Experiments find that RbScSe2O6 (P63mc, Z = 2, 298 K, diffraction) has a volume of the conventional unit cell of 331.4 Å³.
Experiments find that Rb3Sb (BiF3 type, Fm-3m, 16 atoms per cell) has a volume of the conventional unit cell of 690.8 Å³.
Experiments find that ZnP2H12C6O14 (P-1, Z = 1, diffraction) has a volume of the conventional unit cell of 333.1 Å³.
Experiments find that MgH24Cl2O12 (P21/c, 78 atoms per cell, 150 K, diffraction) has a volume of the conventional unit cell of 833.3 Å³.